Calculated properties

formula  symmetry  system  measured  theory  computed band gap [eV]
In<sub>4</sub>Ga<sub>3</sub>P<sub>6</sub>Sb  R3m  -  -  HSE06 hybrid DFT  0.39
Ba5Co5O13Cl  C2/m  -  -  HSE06 hybrid DFT  1.33
CsTlSn2F6  Amm2  -  -  r2SCAN+rVV10  3.00
Pb<sub>3</sub>CdSnS<sub>5</sub>  R3m  uniaxial strain ε = -1% along [0001]  -  r2SCAN meta-GGA  0.58
CuTi<sub>2</sub>P<sub>3</sub>  P-4m2  -  -  SG4  0.00
TlEuBr<sub>3</sub>  Cmcm  -  -  HSE06 hybrid DFT  2.62
BaB2O4  R3c  -  band gap 6.43 eV (β, single crystal, 298 K, direct)  r2SCAN meta-GGA  5.46
Ag2HgSiS4  Pmn21  -  -  TASK  1.51
MAX-phase Ti<sub>2</sub>GaC  -  -  -  DFT (PBEsol)  0.00
InCrSe2  R-3m  -  -  r2SCAN meta-GGA  0.00
Sc<sub>4</sub>TiCd<sub>5</sub>  P4/mmm  (110)-plane biaxial strain: -0.5%  -  HISS  0.00
GaAl2Se3  C2/m  on the lattice of GaAl2Te3  -  HSE06+D3  1.89
Sc<sub>4</sub>GeSe<sub>3</sub>  I4/mmm  -  -  HSE06 hybrid DFT  0.00
Zn<sub>2</sub>GeS<sub>4</sub>  I-42m  -  -  HSE06 hybrid DFT  3.62
NiAs-type FeN  -  -  -  HSE06 hybrid DFT  0.00
ZnPdCu<sub>2</sub>  P4/mmm  -  -  HSE06 hybrid DFT  0.00
Yb2O2Se  P-3m1  -  -  HSE06 hybrid DFT  1.51
Cs3Hg2MnCl9  R-3m  -  -  HSE06 hybrid DFT  2.23
LiScO<sub>2</sub>  R-3m  -  -  GW (G0W0@PBE)  5.27
Y3Se2S  P-3m1  -  -  r2SCAN meta-GGA  0.00
Cd<sub>5</sub>S<sub>2</sub>Se<sub>3</sub>  I4/mmm  uniaxial strain ε = -3.6% along [001]  -  HSE06 hybrid DFT  0.48
cotunnite-type SnCl<sub>2</sub>  Pnma  -  band gap 3.9 eV (300 K, diffuse reflectance)  HSE06 hybrid DFT  3.95
Si<sub>3</sub>P<sub>2</sub>  C2/m  -  -  HSE06 hybrid DFT  1.87
C<sub>10</sub>H<sub>10</sub>O<sub>12</sub>Zn<sub>2</sub>  P2<sub>1</sub>/c  -  -  HSE06 hybrid DFT  4.26
fcc Au  -  -  band gap 0 eV (a metal, no gap)  HISS+SOC  0.00
Cd<sub>2</sub>ZnS<sub>2</sub>Te(010) slab  Cm  6.2 Å thick layer  -  HSE06 hybrid DFT  2.66
V0.25Ge0.75O2  P42/mnm  random alloy  -  HSE06 hybrid DFT  2.81
CoIrPt<sub>2</sub>Cu<sub>2</sub>  C2/m  (1+1) SL  -  BEEF-vdW  0.00
Co<sub>2</sub>InGe<sub>2</sub>  P-3m1  -  -  HSE06 hybrid DFT  0.00
LaPtAuIn<sub>2</sub>  P4/nmm  -  -  r2SCAN meta-GGA  0.00
tetragonal LiBO<sub>2</sub>  -  -  LiBO2 (P21/c): optical gap 7.56 eV (vacuum-UV transmission cutoff)  TASK  9.83
Cs<sub>3</sub>Cu<sub>2</sub>I<sub>5</sub>  Pnma  -  band gap 3.8 eV (single crystal)  HSE06, corrected for spin-orbit coupling  3.55